Calculated properties

Task: estimate the PBEsol result for D022-TiGa$_{3}$ [#139] ((001) biaxial strain, ε$_{∥}$ = +1%, ε$_{⊥}$ = 0).
Answer: density of states within about 0.2 eV of the Fermi energy 0.376 states/eV per atom, average v$_{F}$ 5.335 10⁵ m/s, direction-averaged Drude plasma frequency 4.551 eV, intraband plasma energy for polarisation parallel to the basal plane 4.709 eV, Drude ħω_p (c-axis component) 4.218 eV and orientationally averaged ρλ figure of merit 14.41 10⁻¹⁶ Ω m²

Task: estimate the LDA result for NbCo$_{2}$Al [#123] (at the lattice parameters of NbRu$_{2}$Al).
Answer: density of states within about 0.2 eV of the Fermi energy 1.060 states/eV per atom, average v$_{F}$ 2.108 10⁵ m/s, spin polarization near E$_{F}$ 13.46 % and largest local spin magnetic moment μ$_{spin}$ 0.754 Bohr magnetons
Measurements on unstrained NbCo2Al (Fm-3m) find an ordered moment of 0.67 μB (for Co).

Q: What does optB88-vdW give for ZrWGe$_{2}$ [#187]?
A: The density of states within about 0.2 eV of the Fermi energy is 0.899 states/eV per atom and the average v$_{F}$ is 3.698 10⁵ m/s.

Q: What does PBEsol give for Ti$_{2}$InN MAX phase?
A: The density of states within about 0.2 eV of the Fermi energy is 0.564 states/eV per atom.

Q: What does PBEsol give for the (11-20) surface of Nb2CN [P-6m2] (7.4 Å film)?
A: The density of states within about 0.2 eV of the Fermi energy is 0.719 states/eV per atom.

Task: estimate the r2SCAN result for CaCuO2 [P4/mmm].
Answer: density of states within about 0.2 eV of the Fermi energy 0.171 states/eV per atom, average v$_{F}$ 6.844 10⁵ m/s, direction-averaged Drude plasma frequency 4.356 eV, intraband plasma energy for polarisation parallel to the basal plane 5.319 eV, Drude ħω_p (c-axis component) 0.581 eV and orientationally averaged ρλ figure of merit 18.50 10⁻¹⁶ Ω m²

Task: estimate the AM05 result for tetragonal NiZn.
Answer: density of states within about 0.2 eV of the Fermi energy 0.297 states/eV per atom, average v$_{F}$ 7.266 10⁵ m/s, direction-averaged Drude plasma frequency 6.377 eV, intraband plasma energy for polarisation parallel to the basal plane 5.463 eV, Drude ħω_p (c-axis component) 7.894 eV and orientationally averaged ρλ figure of merit 9.740 10⁻¹⁶ Ω m²

Task: estimate the PBEsol result for NbSiAs [#129].
Answer: density of states within about 0.2 eV of the Fermi energy 0.226 states/eV per atom, direction-averaged Drude plasma frequency 2.051 eV, intraband plasma energy for polarisation parallel to the basal plane 2.126 eV, Drude ħω_p (c-axis component) 1.892 eV, orientationally averaged ρλ figure of merit 48.79 10⁻¹⁶ Ω m² and bulk resistivity × MFP, basal plane 44.36 10⁻¹⁶ Ω m²

Task: estimate the r²SCAN+rVV10 result for TaPt$_{2}$S$_{6}$ [#12].
Answer: density of states within about 0.2 eV of the Fermi energy 0.498 states/eV per atom

Q: What does PBEsol give for WVN [#160]?
A: The density of states within about 0.2 eV of the Fermi energy is 0.615 states/eV per atom, the average v$_{F}$ is 3.469 10⁵ m/s, the G$_{VRH}$ is 99.80 GPa, the polycrystalline Young's modulus (Hill) is 270.9 GPa, the elastic tensor component C$_{11}$ is 459.3 GPa and the elastic tensor component C$_{12}$ is 239.4 GPa.

Q: What does optB88-vdW give for hcp Re [#194] (at 7.5 GPa)?
A: The density of states within about 0.2 eV of the Fermi energy is 0.805 states/eV per atom, the direction-averaged Drude plasma frequency is 7.758 eV, the intraband plasma energy for polarisation parallel to the basal plane is 7.141 eV, the Drude ħω_p (c-axis component) is 8.864 eV, the orientationally averaged ρλ figure of merit is 5.753 10⁻¹⁶ Ω m² and the bulk resistivity × MFP, basal plane is 6.754 10⁻¹⁶ Ω m².

Q: What does LDA (VWN) give for AlB2-type MgB$_{2}$ [#191]?
A: The density of states within about 0.2 eV of the Fermi energy is 0.234 states/eV per atom and the average v$_{F}$ is 8.397 10⁵ m/s.

Task: estimate the PBEsol result for Hg$_{2}$SnSe$_{2}$Te [#156] (at 1.5 GPa).
Answer: density of states within about 0.2 eV of the Fermi energy 0.202 states/eV per atom

Task: estimate the PBEsol result for HfRh$_{3}$ [#221] ((001) biaxial strain, ε$_{∥}$ = -3.6%, ε$_{⊥}$ = 0).
Answer: density of states within about 0.2 eV of the Fermi energy 0.786 states/eV per atom, average v$_{F}$ 4.759 10⁵ m/s, direction-averaged Drude plasma frequency 6.491 eV, intraband plasma energy for polarisation parallel to the basal plane 6.598 eV, Drude ħω_p (c-axis component) 6.273 eV and orientationally averaged ρλ figure of merit 6.918 10⁻¹⁶ Ω m²

Task: estimate the PBEsol result for MoAs [#109].
Answer: density of states within about 0.2 eV of the Fermi energy 0.705 states/eV per atom, average v$_{F}$ 3.414 10⁵ m/s, G$_{VRH}$ 90.48 GPa, polycrystalline Young's modulus (Hill) 236.6 GPa, elastic tensor component C$_{11}$ 323.2 GPa and elastic tensor component C$_{12}$ 172.9 GPa

Q: What does PBEsol give for Sb$_{2}$AlNAs$_{2}$ [#119] (at the lattice parameters of In$_{2}$AlNAs$_{2}$)?
A: The density of states within about 0.2 eV of the Fermi energy is 0.346 states/eV per atom.

Task: estimate the vdW-DF-cx result for Li2RhGa [F-43m].
Answer: density of states within about 0.2 eV of the Fermi energy 0.334 states/eV per atom and average v$_{F}$ 7.705 10⁵ m/s

Task: estimate the r²SCAN+SOC result for VMoN$_{2}$ [#187].
Answer: density of states within about 0.2 eV of the Fermi energy 0.529 states/eV per atom

Task: estimate the PW91 result for ZrC$_{2}$ [#191] (at the lattice parameters of ZrB$_{2}$).
Answer: density of states within about 0.2 eV of the Fermi energy 0.327 states/eV per atom and average v$_{F}$ 7.897 10⁵ m/s

Task: estimate the rev-vdW-DF2 result for a sheet of GaSb (two layers, turned 180°, Sb over Sb).
Answer: density of states within about 0.2 eV of the Fermi energy 0.411 states/eV per atom and bilayer E$_{bind}$ per unit area 0.397 J/m²

Task: estimate the rev-vdW-DF2 result for a freestanding sheet of In$_{2}$GaSe$_{4}$.
Answer: density of states within about 0.2 eV of the Fermi energy 0.438 states/eV per atom

Task: estimate the PBEsol result for NbS(11$\bar{2}$0) [#187] (thickness t = 4.9 Å).
Answer: density of states within about 0.2 eV of the Fermi energy 0.212 states/eV per atom

Q: What does PBEsol give for Ti2Li [I4/mmm]?
A: The density of states within about 0.2 eV of the Fermi energy is 0.779 states/eV per atom, the average v$_{F}$ is 3.039 10⁵ m/s, the direction-averaged Drude plasma frequency is 3.581 eV, the intraband plasma energy for polarisation parallel to the basal plane is 3.509 eV, the Drude ħω_p (c-axis component) is 3.722 eV and the orientationally averaged ρλ figure of merit is 14.49 10⁻¹⁶ Ω m².

Q: What does PBEsol give for HfZrCO [#123] (at the lattice parameters of HfZrCN)?
A: The density of states within about 0.2 eV of the Fermi energy is 0.351 states/eV per atom, the average v$_{F}$ is 7.644 10⁵ m/s, the direction-averaged Drude plasma frequency is 6.900 eV, the intraband plasma energy for polarisation parallel to the basal plane is 6.839 eV, the Drude ħω_p (c-axis component) is 7.021 eV and the orientationally averaged ρλ figure of merit is 8.384 10⁻¹⁶ Ω m².

Task: estimate the PBEsol result for AuCu3-type ScIn$_{3}$ [#221].
Answer: density of states within about 0.2 eV of the Fermi energy 0.491 states/eV per atom, average v$_{F}$ 5.945 10⁵ m/s, direction-averaged Drude plasma frequency 6.194 eV and orientationally averaged ρλ figure of merit 10.48 10⁻¹⁶ Ω m²

Task: estimate the revTPSS result for WSiC$_{2}$ [#156].
Answer: density of states within about 0.2 eV of the Fermi energy 0.263 states/eV per atom and average v$_{F}$ 4.680 10⁵ m/s

Q: What does LDA+SOC give for B19 MoIr?
A: The density of states within about 0.2 eV of the Fermi energy is 0.687 states/eV per atom and the average v$_{F}$ is 5.405 10⁵ m/s.

Task: estimate the WC result for LaAg [#221].
Answer: density of states within about 0.2 eV of the Fermi energy 1.078 states/eV per atom and average v$_{F}$ 4.654 10⁵ m/s

Q: What does r2SCAN give for Nb [Im-3m] (at 3 GPa)?
A: The density of states within about 0.2 eV of the Fermi energy is 1.433 states/eV per atom and the average v$_{F}$ is 5.932 10⁵ m/s.

Q: What does PBEsol give for PtGe2 [Pnnm]?
A: The density of states within about 0.2 eV of the Fermi energy is 0.372 states/eV per atom.

Task: estimate the rSCAN result for AlB2-type TaB2 [P6/mmm].
Answer: density of states within about 0.2 eV of the Fermi energy 0.322 states/eV per atom and average v$_{F}$ 9.059 10⁵ m/s

Task: estimate the PBE result for η2-AlCu [#12] ((100) biaxial strain, ε$_{∥}$ = +2.4%, ε$_{⊥}$ = 0).
Answer: density of states within about 0.2 eV of the Fermi energy 0.229 states/eV per atom, strain-induced change in total energy 12.37 meV/atom and direction-averaged in-plane stress σ$_{ip}$ (positive for tension) 5.549 GPa